Simulation summary

| Crystal | Symmetry | Case | Method | Result | expt. |
|---|---|---|---|---|---|
| BC4CuN4 | P-43m | - | r2SCAN | lowest zone-centre optic mode frequency (negative when imaginary) 82.64 cm^-1; average high-frequency dielectric constant 3.121; long-wavelength refractive index n∞ averaged over polarisation directions 1.767; birefringence Δn (ne − no) 0.000 | - |
| β-Ge2Mo | I4/mmm | - | r2SCAN | lowest zone-centre optic mode frequency (negative when imaginary) 188.2 cm^-1 | - |
| intermetallic Ga3Al5 | Cmmm | - | PET-OMAD-S (machine-learned potential) | lowest zone-centre optic mode frequency (negative when imaginary) 79.54 cm^-1 | - |
| potassium aluminum gallium telluride K2AlGaTe4 | I-42m | - | r²SCAN+D3(BJ)-ATM | lowest zone-centre optic mode frequency (negative when imaginary) 62.09 cm^-1; average high-frequency dielectric constant 6.196; long-wavelength refractive index n∞ averaged over polarisation directions 2.489 | - |
| intermetallic Ta2AgAl | I4/mmm | - | SevenNet-l3i5 (machine-learned potential) | lowest zone-centre optic mode frequency (negative when imaginary) 95.79 cm^-1 | - |
| rock-salt CTi | Fm-3m | +1% uniaxial deformation along [110] | HSE06 | lowest zone-centre optic mode frequency (negative when imaginary) 511.5 cm^-1 | - |
| K2SbBr5 | C2 | - | MACE-MPA-0 (machine-learned potential) | lowest zone-centre optic mode frequency (negative when imaginary) 23.35 cm^-1 | - |
| magnesium antimonide Mg3Sb2 | P-3m1 | +0.5% uniaxial deformation along [0001] | PBEsol | lowest zone-centre optic mode frequency (negative when imaginary) 74.96 cm^-1; mean κ_lat (T = 300 K) 1.688 W m-1 K-1; lattice contribution to the thermal conductivity normal to the c axis at 300 K 1.566 W m-1 K-1; average κL at 300 K (isotopically pure) 1.697 W m-1 K-1 | unstrained Mg3Sb2 (P-3m1): thermal conductivity 1.4 W/(m K) (300 K), thermal conductivity 1.55 W/(m K) (single crystal, in the basal plane, steady state below 300 K) |
| AsB2P | P-4m2 | - | SOGGA11 | lowest zone-centre optic mode frequency (negative when imaginary) 232.9 cm^-1 | - |
| manganese iron boride MnFeB2 | Amm2 | +4.5% biaxial strain parallel to (001), zero out-of-plane strain | MACE-MPA-0 (machine-learned potential) | lowest zone-centre optic mode frequency (negative when imaginary) 153.6 cm^-1 | - |
| cesium sodium rhodium chloride CsNa2RhCl6 | R-3 | pressure: 6 GPa | r2SCAN | lowest zone-centre optic mode frequency (negative when imaginary) 58.50 cm^-1 | - |
| Sc2PN | P4/mmm | at 3 GPa | HSE12 | lowest zone-centre optic mode frequency (negative when imaginary) -199.2 cm^-1 | - |